Simulation summary

1. InAsS4 [I-4], point defect H_i, at the defect's most favorable μ limit: r2SCAN+rVV10 with HSE06 band edges (remark: further charges may be stable) E_form at the VBM (q = +1) -0.51 eV, E_form at the VBM (q = 0) 1.23 eV, E_form at the VBM (q = -1) 2.85 eV
2. AuZnO2 [R-3m]: r²SCAN imaginary part of the interband dielectric function at 0.5 eV 5.7, imaginary part of the interband dielectric function at 0.75 eV 3.0, imaginary part of the interband dielectric function at 1 eV 4.1, imaginary part of the interband dielectric function at 1.25 eV 6.3, imaginary part of the interband dielectric function at 1.5 eV 3.1, imaginary part of the interband dielectric function at 2 eV 1.2
3. MnBi2CeO6 [R3]: r2SCAN+U calculated smallest direct band-gap energy Eg,dir 1.31 eV, calculated SOC-corrected band gap 1.25 eV
4. Mo6W [C2/m]: EAM (force field) isotropic shear modulus μ (Hill approximation) 129.2 GPa, E_Hill 335.4 GPa, ν_VRH 0.298, longitudinal acoustic velocity (polycrystalline average) 6.257 km/s, transverse wave speed cT in a polycrystalline solid 3.355 km/s, Debye temperature from elastic constants 445.5 K
5. EuTcP2O8 [C2/m]: r²SCAN average volume of europium atoms by Bader partitioning 17.9 Å³, average volume of technetium atoms by Bader partitioning 10.9 Å³, average volume of phosphorus atoms by Bader partitioning 2.8 Å³, average volume of oxygen atoms by Bader partitioning 14.7 Å³
6. TiYBO5 [C2/c]: r²SCAN Y-site Vzz 18.8 ×10²¹ V/m², EFG asymmetry (Y) 0.68, Ti-site Vzz -9.80 ×10²¹ V/m², EFG asymmetry (Ti) 0.22, magnitude of CQ(Ti) 58.6 MHz, position of the highest-frequency peak in the titanium NQR spectrum 12.5 MHz
7. K2Zn3RhF12 [C2/m]: r²SCAN Bader partial charge averaged over K sites 0.93 e, Bader partial charge averaged over Zn sites 1.54 e, Bader partial charge averaged over Rh sites 1.99 e, Bader partial charge averaged over F sites -0.71 e
8. BaIrSn [P21/c]: r²SCAN imaginary part of the interband dielectric function at 3 eV 9.8, imaginary part of the interband dielectric function at 5 eV 6.1
9. Nb3S4 [P-3m1]: r2SCAN+rVV10 average volume of niobium atoms by Bader partitioning 13.4 Å³, average volume of sulfur atoms by Bader partitioning 19.9 Å³
10. Sn2CrF6 [P-1]: r2SCAN+U+rVV10 and HSE06 position of the strongest infrared absorption band 467 1/cm, IIR of the strongest band 573 km/mol, total infrared absorption intensity 2939 km/mol, wavenumber of the highest-lying longitudinal polar phonon 557 1/cm
11. dicobalt boride [I4/mcm]: B3LYP spin contribution to the Co magnetic moment 1.59 μB [measured: ordered moment = 0.81 μB (single crystal, for Co, magnetometry)]
12. AlMn3Hf2 [R-3m]: r²SCAN mean atomic volume 16.3 A^3/atom
13. HfMg2O4 [C2/m], point defect F_O, crystallographic site 4i, (x, y, z) = (0.16, 0, 0.32): r2SCAN with HSE06 band edges (remark: further charges may be stable) E(0/+1) - E_VBM 4.85 eV, E_CBM - E(0/+1) 0.63 eV
14. AlMn3Ti4 [P4/mmm]: r²SCAN magnetic Curie temperature 606 K, mean-field transition temperature TMF 1020 K, Curie–Weiss temperature 1010 K
15. Sc(ClO4)2(OH)·H2O [P21/c]: r2SCAN+rVV10 elastic modulus c44 15.4 GPa, elastic modulus c55 15.8 GPa, elastic modulus c66 13.6 GPa, elastic modulus c15 -1.4 GPa, elastic modulus c25 0.1 GPa, elastic modulus c35 -2.5 GPa
16. NbBaF6 [P-1]: r²SCAN hole mass along an axis tilted 7° from [1−11] 25 m_e
17. FePd [I41/amd], +1% biaxial strain in the (001) plane: PBEsol lowest zone-center optical phonon frequency (negative if imaginary) 166.9 1/cm
18. ZnCeAsN [R-3m]: r²SCAN me* (∥ ab) 7.3 m_e, c-axis electron effective mass 1.9 m_e
19. BaCaMgSbP [Cmc21], C on Sb's site, in the growth that favours it most: r2SCAN+rVV10 with HSE06 band edges (remark: further charges may be stable) defect formation energy E^f for a mid-gap Fermi level 2.90 eV
20. Sc3Ni2Ir [P4/mmm]: r²SCAN formation energy per atom -0.69 eV atom⁻¹
21. NpCuKS3 [Cmcm]: HSE06 calculated energy band gap 1.99 eV
22. Ga2Pd3Ca [P6/mmm]: r²SCAN absorption cross section per particle volume (C_abs/V) for a small sphere immersed in water, 400 to 700 nm 25 μm²/μm³, absorption cross section per particle volume (C_abs/V) for a small sphere immersed in water, 700 to 1350 nm 4.3 μm²/μm³
23. Ti5Si4 [P41212]: r²SCAN max. phonon frequency 469 1/cm, average phonon frequency ⟨ω⟩ 281 1/cm, Debye temp. (from avg. phonon frequency) 539 K, width of the largest phonon bandgap 15 1/cm, vibrational energy at 0 K 52.2 meV/atom, constant-volume specific heat (Cv, 298 K) 0.543 J/(g K)
24. AuYSb [P63/mmc]: r²SCAN calculated energy band gap 0.00 eV
25. Zn2HgTe3 [Cc], point defect Fe_Zn, on the 4a site, fractional coordinates 0.0, 0.42, 0.0: r2SCAN+rVV10 with HSE06 band edges (remark: further charges may be stable) E(0/+1) - E_VBM 0.31 eV, E_CBM - E(0/+1) 1.13 eV, E(−1/0) - E_VBM 1.26 eV, E_CBM - E(−1/0) 0.17 eV
26. Sc6CN2 [C2/m], (100) surface, ending in ScN over Sc: r²SCAN directionally averaged tensile surface stress 1.6 N/m
27. Ru4CaGe6 [I-42m]: r²SCAN absorption cross section per particle volume (C_abs/V) for a small sphere immersed in water, 400 to 700 nm 8.9 μm²/μm³, absorption cross section per particle volume (C_abs/V) for a small sphere immersed in water, 700 to 1350 nm 5.0 μm²/μm³
28. HfTiFeIr [F-43m]: r2SCAN with spin–orbit coupling μ₀M_spin 0.18 T
29. BaLaO [P4/nmm]: r2SCAN+rVV10 cohesive energy 5.14 eV atom⁻¹, density 4.21 g/cm^3
30. Ba3In2Al2 [C2/m]: r²SCAN formation energy per atom -0.41 eV atom⁻¹
31. YGaCO [R-3m], on the lattice of YAlCO: PBEsol calculated energy band gap 0.90 eV
32. In5RhTb [P4/mmm]: r²SCAN width of the hyperbolic region 0.00 eV, mean interband ε″ (800–2500 nm) 28